LaGeBO5 (P31) by r²SCAN -> volume per atom 12.2 A^3/atom [observed: volume 12.23 Å³/atom (diffraction)]
Nb2ZnB6 (#191) by PBEsol -> volume per atom 9.0 A^3/atom
NbVCN (#12), pressurized to 12 GPa by PBEsol -> volume per atom 9.5 A^3/atom
Al3ScO6 (#146) by r²SCAN -> volume per atom 9.2 A^3/atom
germanium disulfide (#227) by MS-PBEl -> volume per atom 20.1 A^3/atom [observed: GeS2 (I-42d): volume 22.88 Å³/atom (diffraction)]
Er5Mo2O12 (C2) by r²SCAN+U -> volume per atom 12.8 A^3/atom
zinc blende SiGe by vdW-DF -> volume per atom 23.4 A^3/atom
yttrium fluorosulfide (#62), (001) biaxial strain, ε = -3% by PBEsol -> volume per atom 19.1 A^3/atom [observed: unstrained YSF (P63/mmc): volume 19.88 Å³/atom (diffraction)]
Zr2RhAu6 (C2/m) by r²SCAN -> volume per atom 17.8 A^3/atom
SnCu2MgS4 (#111) by MACE-MPA-0 (machine-learned potential) -> volume per atom 21.1 A^3/atom
Ga3InAs4 (#8) by r²SCAN -> volume per atom 24.1 A^3/atom
β-indium monoselenide, ε_[1-100] = +1%, uniaxial by r²SCAN+D3(BJ)-ATM -> volume per atom 30.0 A^3/atom
Co4GaGe3 (R3) by r²SCAN -> volume per atom 12.2 A^3/atom
K3Ag3P2 (R-3m) by PBEsol -> volume per atom 25.6 A^3/atom
PbFeBa2S6 (#123) by r²SCAN -> volume per atom 25.1 A^3/atom
Ge2VBr6 (#12) by r²SCAN+U+rVV10 -> volume per atom 28.2 A^3/atom
Ga2Ir2ScSr (#164) by rev-vdW-DF2 -> volume per atom 20.1 A^3/atom
RhBiO3 (#62) by r²SCAN+rVV10 -> volume per atom 12.1 A^3/atom
YPdIn (P-62m) by PET-MAD-S 1.6 (machine-learned potential) -> volume per atom 21.8 A^3/atom
full-Heusler SnHfCo2 by r²SCAN -> volume per atom 15.0 A^3/atom [observed: volume 15.03 Å³/atom (diffraction)]
InNbFe2 (#123) by r²SCAN -> volume per atom 15.4 A^3/atom
Zn2KRbSb2 (#164) by LDA -> volume per atom 30.2 A^3/atom
Pd8Ti2Sc (#12) by r²SCAN -> volume per atom 15.4 A^3/atom
CaAuAgGeTe4 (#82) by r²SCAN0 -> volume per atom 33.7 A^3/atom